Q: What does DFT-r2SCAN give for a neutral O vacancy defect in Lu2Ru2O7 [Fd-3m] (48f (0.41, 0.12, 0.12), under oxygen-rich growth conditions)?
A: The formation energy before relaxation is 4.75 eV.

Q: What does r²SCAN+rVV10 give for Ca2La12PtTe13 [R-3]?
A: The computed band gap is 0.00 eV.

Task: estimate the r²SCAN with HSE06 band edges result for La on Ca's site in cotunnite-type CaH2 [Pnma] (in the growth that favours it most) (remark: further charges may be stable).
Answer: midgap formation energy -0.37 eV

Task: estimate the DFT-PBEsol result for a neutral W-on-Al antisite in Nb2WAlC2 [P63mc] (48-atom cell).
Answer: DOS within ~0.4 eV of E_F 0.406 states/eV per atom

Task: estimate the DFT-r2SCAN result for MgVSn4 [I4/mcm] (remark: metallic, and in good metals electrons carry most of the heat).
Answer: bulk/shear modulus ratio 1.85, longitudinal elastic wave velocity (v_l) 4.04 km/s, S-wave velocity V_S 2.26 km/s, mean sound speed 2.52 km/s, θ_D 264 K and theoretical minimum κ_L 0.59 W/m·K

Q: What does DFT-r2SCAN give for BaCdOSe [P63mc] (+1.5% isotropic strain within the (0001) plane) (remark: without LO-TO splitting)?
A: The highest-frequency Γ mode without LO–TO splitting is 507 cm⁻¹.

Task: estimate the r²SCAN+SOC result for kotoite-type Mg3(BO3)2.
Answer: r2SCAN-calculated gap including spin-orbit effects 6.19 eV

Q: What does r²SCAN+D3 give for BaMn2Sb2 [I4/mmm] (remark: D3 may have made this false)?
A: The a is 4.386 angstrom and the lattice parameter c is 14.247 angstrom.
When it is measured, a = 4.397, c = 14.33 Å (tetragonal ThCr2Si2-type, single crystal, 300 K, single-crystal XRD).

Q: What does r²SCAN shifted to the HSE06 gap give for PmSm4N5 [I4] (remark: 4f levels left out)?
A: The computed absorption onset energy minus bandgap is 0.21 eV, the direct absorption edge (α = 10 μm⁻¹) is 0.99 eV, the absorption coefficient at 589 nm from direct transitions is 24 per μm and the theoretical maximum power conversion efficiency of a 0.5 μm thick solar cell from direct absorption is 18.2 %.

Q: What does DFT-r2SCAN give for a (10-1)-oriented surface of Mg2PtSi2 [C2/m]?
A: The work function Φ is 4.05 eV.

Task: estimate the r²SCAN+U result for CsCuAsO4 [C2/m].
Answer: EFG V_zz (Cs) -3.63 ×10²¹ V/m², η of the EFG at Cs 0.04, absolute value of eQV_zz/h at the cesium nucleus 0.301 MHz, maximum cesium nuclear quadrupole resonance (NQR) frequency 0.064 MHz, EFG V_zz (Cu) -8.58 ×10²¹ V/m² and η of the EFG at Cu 0.38

Task: estimate the BEEF-vdW result for zinc-blende HgSe [F-43m].
Answer: average volume per atom 31.9 Å³/atom
In experiments on it, the volume is 28.07 Å³/atom (diffraction).